PBEsol gives GaBP2 (P-4m2) a volume of 15 Å³ per atom. LDA predicts that Pd2Si (P-62m) has a volume of 14 Å³ per atom. Experimentally, it has a volume of 13.94 Å³/atom (diffraction). PET-OMAD-S (machine-learned potential) gives AlSb (F-43m) a volume of 29 Å³ per atom. In experiments on AlSb (F-43m), the volume is 28.86 Å³/atom (diffraction). r2SCAN predicts that PdHfSi (F-43m) has a volume of 18 Å³ per atom. Measurements on PdHfSi (Pnma) find a volume of 16.05 Å³/atom (diffraction). r2SCAN gives SnPd6Ca (Fm-3m) a volume of 16 Å³ per atom. r2SCAN+rVV10 predicts that MgTb6O6Cl8 (P-3m1) has a volume of 20 Å³ per atom. PBEsol predicts that α-Ge has a volume of 23 Å³ per atom. Experimentally, Ge (Fd-3m) has a volume of 22.64 Å³/atom (298 K, diffraction). r2SCAN predicts that KLiZnS2 (P3m1) has a volume of 21 Å³ per atom. r2SCAN gives MgB2C2 (Imm2) a volume of 9 Å³ per atom. PET-OMAD-S (machine-learned potential) gives Nowotny–Juza CdLiN a volume of 12 Å³ per atom. r2SCAN+rVV10 predicts that Ga3Y2Ge3 (Amm2) has a volume of 21 Å³ per atom. PBEsol gives rock-salt KH a volume of 22 Å³ per atom. As measured, it has a volume of 23.15 Å³/atom (diffraction).